Calculated properties

Compound; Space group; Case; Theory; γel [mJ/(mol K²)]; lab value
HfInTi; P4/nmm; using the ScHfIn cell parameters; PBEsol+DMFT; 9.024; -
Ni2Se; Cmcm; -; PBEsol+DMFT; 12.324; -
NbTa4; I4/mmm; -; PBEsol+DMFT; 17.055; -
GeMn3Sc2; P6_3/mmc; -; PBEsol+DMFT; 15.336; -
FeNb3Ta2; Cm; -; PBEsol+DMFT; 13.212; -
WMoIrAg; Pmma; -; PBEsol+DMFT; 6.448; -
RuIrCo4; C2/m; -; PBEsol+DMFT; 119.70; -
N2NbV; Imm2; ε_[001] = +1.2%, uniaxial; PBEsol+DMFT; 0.780; -
MnGaAl3; Imma; -; PBEsol+DMFT; 11.760; -
N4V3Zr3; R32; -; PBEsol+DMFT; 22.57; -
tetragonal palladium oxide (PdO); -; ε_[001] = +1%, uniaxial; PBEsol+DMFT; 1.302; -
Fe3Si4; I4/mmm; -; PBEsol+DMFT; 50.652; -
GeTi2Zn; P4/mmm; -; PBEsol+DMFT; 9.092; -
Fe4TaV; F-43m; -; PBEsol+DMFT; 55.056; -
3R-NbS2; R3m; -; PBEsol+DMFT; 7.380; NbS2 (P63/mmc): Sommerfeld coefficient = 18.39 mJ/(mol K²) (below 10 K, from the heat capacity, on a polycrystal)
NbSi8W3; P4/mmm; -; PBEsol+DMFT; 5.05; -